First-principles data

Compound, Symmetry, System, Theory, Result, measured
rhombohedral ordered Zr0.5Ti0.5Ni, "R-3m, #166", -, r2SCAN, energy above hull 57 meV/atom; cohesive energy 5.29 eV/atom; states at Fermi level 0.59 per eV per atom; unenhanced Sommerfeld coefficient 2.76 mJ/(mol K²); density 6.94 g/cm³, -
tetragonal AuCsO, "I4/mmm, #139", -, r2SCAN+rVV10, vibrational entropy (50 K) 27.3 J/(mol K); vibrational entropy (100 K) 57.3 J/(mol K); vibrational entropy (200 K) 95.4 J/(mol K); vibrational entropy (298 K) 120.9 J/(mol K); vibrational entropy (600 K) 169.8 J/(mol K); vibrational entropy (1000 K) 207.3 J/(mol K), -
TiNb2Mn3, P4/mmm, +1% uniaxial strain along [100], PBEsol+DMFT, electronic heat capacity coefficient γ 20.688 mJ/(mol K²), -
CaPtAs, I41md, -, r2SCAN, energy above hull 7 meV/atom; cohesive energy 4.69 eV/atom; states at Fermi level 0.35 per eV per atom; unenhanced Sommerfeld coefficient 2.49 mJ/(mol K²); density 8.00 g/cm³; formation energy with spin-orbit coupling -1.124 eV/atom, "Sommerfeld coefficient 3.99 mJ/(mol K²) (from the normal-state heat capacity, on a polycrystal and a single crystal)"